[HSE06] Ca2AsI (space group R-3m): calculated smallest direct gap = 2.647 eV
[r²SCAN+rVV10] CaEuCl4 (space group Cmmm): magnetisation = 0.45 T
[PBEsol] NiPt3 (space group P4/nmm): lattice constant a = 2.738 Å, lattice constant c = 14.83 Å, density = 19.24 g/cm³, mean distance to the nearest neighbour = 2.616 Å
[r2SCAN] GaPt6Sr2Ge (space group C2/m): plasma frequency = 3.18 eV, rms Fermi velocity = 5.22 ×10⁵ m/s, resistivity times mean free path = 27.9 ×10⁻¹⁶ Ω m², lowest plasma frequency = 2.38 eV, highest plasma frequency = 3.65 eV, resistivity times mean free path along best axis = 23.0 ×10⁻¹⁶ Ω m²
[r2SCAN] Au2LaCa (space group Amm2): reflectance (450 nm) = 37 %, reflectance (550 nm) = 52 %, reflectance (633 nm) = 63 %, reflectance (650 nm) = 64 %
[r²SCAN+rVV10 shifted to the HSE06 gap] ordered La2Se2.5S0.5 (space group Immm): refractive index at 589 nm (along a) = 2.73, refractive index at 589 nm (along b) = 2.81, refractive index at 589 nm (along c) = 2.73
[a hybrid's calculation of manganese's light (HSE06 ΔSCF on r²SCAN+U's structure, scaled to measurement)] Ga2Mg2Se2S3 (space group P-3m1): energy of Mn²⁺'s emission = 1.671 eV
[HSE06] amorphous Si3N4, interstitial Ag (remark: this method failed its lab check in oxides; a learned potential made the glass; often metastable; the carrier often lies away from the defect): standard deviation over sites of the transition level above valence band (+2/+1) = 0.13 eV
[r2SCAN] Pb3ZrTi2O9 (space group Cm): elastic constant (C44) = 69.4 GPa, elastic constant (C55) = 24.3 GPa, elastic constant (C66) = 45.1 GPa, elastic constant (C15) = -29.7 GPa, elastic constant (C25) = 10.6 GPa, elastic constant (C35) = -37.7 GPa
[r2SCAN] MoCr2Pt8 (space group C2/m): electrons per atom (filled shells, Mo 4d) = 5.1, band centre from the Fermi level (filled shells, Mo 4d) = -3.43 eV, electrons per atom (filled shells, Cr 3d) = 4.9, band centre from the Fermi level (filled shells, Cr 3d) = -2.11 eV, electrons per atom (filled shells, Pt 5d) = 8.9, band centre from the Fermi level (filled shells, Pt 5d) = -3.77 eV
[r2SCAN] BeCu2SiTe4 (space group I-4): calculated Kane energy of the transition across the least direct gap = 1.74 eV
[r²SCAN+U] ZnCu2K3F9 (space group C2): energy above hull = 10 meV/atom, density = 4.02 g/cm³
[HSE06] Gd3Nb0.5Sb0.5O7 (space group Cmcm), disordered solid solution (remark: The cell didn't keep the structure that is given, since the atoms of one kind of site moved 0.18 Å together, so its values are those of a distorted form): calculated band gap = 4.62 eV
[the Boltzmann equation for a metal (on r²SCAN's electron-phonon coupling, with PBEsol's spin-orbit correction)] Ti2PTe2 (space group R-3m), spin-orbit: if heavy: phonon-limited resistivity at 300 K in r2SCAN, with any correction for spin-orbit coupling = 56.33 μΩ cm, phonon-limited resistivity at 300 K along the best direction = 40.04 μΩ cm, ratio of the highest to the lowest resistivity by direction = 7.53, mean free path of electrons at 300 K in r2SCAN, with any correction for spin-orbit coupling = 4.5 nm, Drude lifetime of the electrons at 300 K in r2SCAN, with any correction for spin-orbit coupling = 9.6 fs, resistivity at 300 K of a square wire 8 nm wide in r2SCAN, with any correction for spin-orbit coupling = 55.8 μΩ cm
[HSEsol] Zr2InN (space group Cmcm): density of states within about 0.2 eV of the Fermi level = 0.441 states/eV per atom
[r²SCAN with HSE06 band edges] potassium borohydride (space group P4_2/nmc), Ba dopant on a K site (Ba_K), in equilibrium with the phases into which the crystal would decompose: formation energy with Fermi level at valence band top (charge +1) = -3.65 eV, formation energy with Fermi level at valence band top (charge 0) = 2.53 eV, formation energy with Fermi level at valence band top (charge -1) = 9.95 eV
[rVV10] ZrNb2MoS8 (space group P3m1): spin polarisation near the Fermi level = -9.62 %, shear modulus (Hill average) = 21.87 GPa, Young's modulus (Hill average) = 57.24 GPa, elastic constant C11 = 159.4 GPa, elastic constant C12 = 58.40 GPa, elastic constant C13 = 11.65 GPa
[r2SCAN] In2Pd8S (space group P4/mmm): quadrupole coupling size (S) = 0.171 MHz, highest NQR line (S) = 0.086 MHz
[r2SCAN] NbTi2Y (space group P4/mmm): reflectance (450 nm) = 53 %, reflectance (550 nm) = 52 %, reflectance (633 nm) = 53 %, reflectance (650 nm) = 53 %
[r²SCAN+rVV10] AlBiS2 (space group P3m1): unscreened plasma energy of free electrons = 4.98 eV, least unscreened plasma energy over polarisations = 0.41 eV, lowest plasmon = 1.68 eV, interband onset = 1.67 eV, width of clear window above plasmon = 0.00 eV, sunlight absorbed by an opaque piece = 49 %
[r²SCAN+rVV10] Pd5GeSb (space group P4/mmm), (001)-oriented surface: surface energy = 1.57 J/m2
[r²SCAN+rVV10] orthorhombic Pd3Te2(010) on top of tetragonal BaTiO3(100) (remark: this method failed a lab check: work of separation): work of separation = 0.999 J/m²
[r²SCAN+rVV10 with HSE06 band edges] tellurium dioxide (space group C2/c), interstitial O (O_i), in the growth that favours it most (remark: further charges may be stable): formation energy with Fermi level in mid gap = 1.68 eV
[r²SCAN+U] TlFe(PO4)2 (space group C2/m): Curie Weiss temperature = -31 K